Calculated properties

| formula | symmetry | method | volume [Å3/atom] | measured |
|---|---|---|---|---|
| Cd<sub>8</sub>SeTe<sub>7</sub> | R3m | PBEsol | 33 | - |
| Ba3Ce2(CO3)5F2 | C2/m | r2SCAN+U | 13 | volume 13.35 Å³/atom (diffraction) |
| C<sub>10</sub>H<sub>4</sub>S<sub>4</sub> | C222<sub>1</sub> | r2SCAN+rVV10 | 13 | volume 13.57 Å³/atom (293 K, diffraction) |
| Mg<sub>2</sub>Co<sub>2</sub>Ga | Immm | r2SCAN | 15 | - |